Calculated properties

Crystal & Space group & Case & measured & Theory & Result \\
\hline
NiSi$_2$P$_3$ & Imm2 & - & - & DFT-r2SCAN & ρ 3.35 g/cm³; energy relative to competing phases 5 meV/atom; atomisation energy per atom 4.34 eV atom⁻¹; density of states at the Fermi energy 0.21 per eV per atom \\
Sn$_3$Ba & P6$_3$/mmc & - & volume 30.93 Å³/atom (120 K, diffraction) & r2SCAN+rVV10 & mean atomic volume 31.5 Å³/atom \\
cubic disodium sulfide & - & biaxially strained by -2% in the (001) plane & unstrained Na2S (Fm-3m): volume 23.39 Å³/atom (diffraction) & r2SCAN+D4 & mean atomic volume 22.0 Å³/atom \\
ilmenite-type MnNiO$_3$ & - & transition: Curie & - & r2SCAN+rVV10 fit to orders, mean field & mean-field T$_C$ from exchange constants fitted to the energies of magnetic configurations 532 K \\
SnPdTi & F$\bar{4}$3m & same cell size and shape as HfPdSn & - & GLLB-SC & hole effective mass (harmonic mean over directions) 0.947 m_e \\
VTaC & P3m1 & - & - & PET-OMat-S (machine-learned potential) & lowest zone-centre optic mode frequency (negative when imaginary) 171.2 cm^-1 \\
ordered Mg$_{0.5}$Zn$_{0.5}$Se & P3m1 & biaxially strained by -1% in the (0001) plane & - & PET-MAD-S 1.6+D3(BJ) (machine-learned potential) & average lattice thermal conductivity at 300 K 16.16 W/m·K; in-plane (⊥ c) lattice thermal conductivity at 300 K 16.80 W/m·K; c-axis phonon thermal conductivity κ$_{ph}$ at T = 300 K 14.89 W/m·K; lattice thermal conductivity (κ$_{xx}$ + κ$_{yy}$ + κ$_{zz}$)/3 at 300 K with one isotope per element 17.40 W/m·K \\
InTeCl (indium telluride chloride) & Pnnm & - & - & r2SCAN+rVV10 & electron density-of-states effective mass 0.27 m_e; electron effective mass in the lightest direction 0.18 m_e; m*$_e$ along the heaviest axis 0.39 m_e; energy separation to the next conduction band at the CBM 0.52 eV; valence-band DOS effective mass 2.02 m_e; smallest principal effective mass of holes 0.70 m_e \\